{"formula": "rock-salt LaS", "sg": "Fm-3m", "case": "compare: elements", "observed": "volume 25.08 Å³/atom (diffraction), formation enthalpy -455 kJ/mol, or -2.36 eV/atom (298 K, thermochemical tables)", "xc": "LDA", "volume in LDA [Å³ per atom]": 23.98, "formation energy in LDA [eV per atom]": -2.293}
{"formula": "trigonal Ga2AlN3", "sg": "P3m1, trigonal", "observed": "Ga2AlN3 (alloy, P63mc): band gap 4.09 eV (film, photoluminescence peak)", "xc": "PBEsol+D3(BJ)", "computed band gap [eV]": 2.40}
{"formula": "orthorhombic Rb2AgBrF8", "sg": "Immm, orthorhombic", "xc": "r2SCAN", "density [g/cm³]": 4.25, "energy above competing phases [meV/atom]": 2, "cohesive energy [eV/atom]": 2.89}
{"formula": "hexagonal Pd3HgTlPb", "sg": "P-6m2, hexagonal", "xc": "r2SCAN", "formation energy [eV/atom]": -0.24}
{"formula": "CsTlBe2V2O8", "sg": "P-3m1", "xc": "r2SCAN+rVV10", "density [g/cm³]": 4.90, "energy above competing phases [meV/atom]": 30, "cohesive energy [eV/atom]": 5.63}
{"formula": "monoclinic CsCu2F5", "sg": "C2/c, monoclinic", "xc": "r2SCAN", "largest atomic moment [μB]": 0.74, "magnetisation [T]": 0.00, "lead of parallel spins over the best other order [meV per magnetic atom]": -49}
{"formula": "hexagonal TaGe", "sg": "P63/mmc, hexagonal", "xc": "PBEsol", "volume [Å³/atom]": 21.5}
{"formula": "tetragonal Rb2CaCl4", "sg": "I4/mmm, tetragonal", "xc": "HSE06", "computed band gap [eV]": 6.27}